r2SCAN+D4 run on AgHgSI [P212121, no. 19] finished: magnetic moment per atom = 0.00 Bohr magnetons per atom
r2SCAN run on LaIr3B2 [P6/mmm, no. 191] finished: crystallographic density D_x = 14.69 g/cm^3, cohesive energy = 6.99 eV/atom, density of states at the Fermi level = 0.32 per eV per atom
SevenNet-l3i5 (machine-learned potential) run on titanium orthosilicate [P2, no. 3], ε_[001] = -1.5%, uniaxial finished: strain energy = 0.924 meV per atom, uniaxial stress (+ tensile, − compressive) = -0.896 GPa
r2SCAN+D4 run on tetragonal lanthanum oxychloride [P4/nmm, no. 129] finished: crystallographic density D_x = 5.42 g/cm^3, energy relative to competing phases = -215 meV per atom [experiment: density 5.41 g/cm³ (PbFCl type, X-ray density from lattice constants, X-ray diffraction)]
PBEsol run on zinc-blende aluminum arsenide [F-43m, no. 216], 4 GPa finished: shear modulus (VRH average) = 40.36 GPa, VRH Young's modulus = 105.1 GPa, elastic constant C11 = 122.9 GPa, elastic constant C12 = 71.28 GPa, elastic constant C44 = 54.48 GPa [experiment: AlAs (F-43m) at ambient pressure: shear modulus 42.4 GPa, Young's modulus 116 GPa; AlAs (zinc blende, F-43m) at ambient pressure: C11 119.3 GPa (300 K), C12 57.2 GPa (300 K), C44 59.9 GPa (77 K)]
r2SCAN+rVV10 run on Ba5Si3 [I4/mcm, no. 140] finished: volume = 36.8 A^3/atom [experiment: Ba5Si3 (P4/ncc): volume 36.77 Å³/atom (diffraction)]
HSEsol run on cuprous bromide [Fm-3m, no. 225] finished: magnetic moment per atom = 0.00 Bohr magnetons per atom
r2SCAN+rVV10 run on Ag4IBr4Cl [Cm] finished: magnetic moment per atom = 0.00 Bohr magnetons per atom
r2SCAN run on K2B2S3O13 [P1, no. 1] finished: crystallographic density D_x = 2.16 g/cm^3, energy relative to competing phases = 27 meV per atom, cohesive energy = 4.87 eV/atom
r2SCAN run on PbTcO3 [R-3c, no. 167] finished: magnetic moment per atom = 0.00 Bohr magnetons per atom
r2SCAN run on potassium scandium tungstate [C2/c, no. 15] finished: crystallographic density D_x = 6.49 g/cm^3, cohesive energy = 6.33 eV/atom
r2SCAN+rVV10 run on (021) CaYCuI6 surface [C2, no. 5] finished: γ_surf = 0.14 J/m^2
r2SCAN+U run on LiFe(SO4)F2 [P-1] finished: largest atomic magnetic moment = 4.07 μB, saturation magnetization = 0.00 T, min(E_non-FM) − E_FM = -45 meV per magnetic atom
HSE (33% exact exchange) defect energies in mass action run on ZnTe, doped with 10^18.06 cm⁻³ As, grown at 1000 °C with anion share 0.48 and 10^−1 bar of hydrogen, annealed at 500 °C finished: log10 p (cm^-3) = 17.91, decimal logarithm of the compensation charge density in cm⁻³ = 13.46
LDA run on body-centered tetragonal indium finished: DOS near E_F (about ±0.2 eV) = 0.437 states/eV per atom, mean magnitude of the group velocity on the Fermi surface = 15.50 10⁵ m/s
PBEsol run on AgAlTe2 [I-42d] (remark: without LO-TO splitting) finished: highest phonon wavenumber at q = 0 (without LO–TO splitting) = 312 cm^-1
HSE06 run on Tl2Cd3Se4 [P-4m2, no. 115] finished: calculated band gap = 1.78 eV
SCAN run on sodium ferrite [C2/m, no. 12], neutral Fe monovacancy, cell size N_atoms = 32 finished: calculated energy gap between occupied and unoccupied states = 0.000 eV
r2SCAN run on LaNi2As2 [P4/nmm] finished: heat of formation = -0.93 eV/atom
AM05 run on InBN2 [P-4m2, no. 115] finished: CBM effective mass = 0.17 m_e
r2SCAN run on Ni5Al2Si [I4/mmm, no. 139] finished: volume = 11.1 A^3/atom
vdW-DF-cx run on cubic perovskite potassium magnesium trifluoride finished: volume = 13.2 A^3/atom [experiment: volume 12.67 Å³/atom (diffraction)]
LDA run on HfWC [P3m1, no. 156] finished: heat of formation = -0.46 eV/atom
r2SCAN+rVV10 run on TiNb2Cd [P4mm] finished: heat of formation = 0.03 eV/atom
PBEsol run on Heusler TiRu2Al finished: electron-phonon interaction constant lambda = 0.488, mean free path l_e of conduction electrons at 300 K = 4.132 nm
r2SCAN run on KTbTe4 [P4/nbm] (remark: 4f moments left out) finished: magnetic moment per atom = 0.00 Bohr magnetons per atom
HSE06 run on KSbF6 [P42/mcm] finished: calculated band gap = 7.72 eV
PBE run on fluorite-type mercury(II) fluoride finished: crystallographic density D_x = 8.81 g/cm^3, cohesive energy = 2.22 eV/atom [experiment: cohesive energy 2.25 eV per atom (heats of formation)]
PBE+D3(BJ) run on TiSSe [P3m1, no. 156], isolated sheet, 4L finished: cleaving energy = 0.56 J/m^2
r2SCAN+rVV10 run on copper disulfide [Pnnm, no. 58] finished: crystallographic density D_x = 4.38 g/cm^3, energy relative to competing phases = -20 meV per atom, cohesive energy = 3.64 eV/atom, density of states at the Fermi level = 0.41 per eV per atom [experiment: CuS2 (pyrite type, Pa-3): density 4.24 g/cm³]
TPSS run on h-BN [P63/mmc], +1% biaxial strain in the (0001) plane, other dimensions held finished: CBM effective mass = 0.52 m_e
r2SCAN+rVV10 run on Na2GeB3 [R-3m, no. 166] finished: volume = 14.9 A^3/atom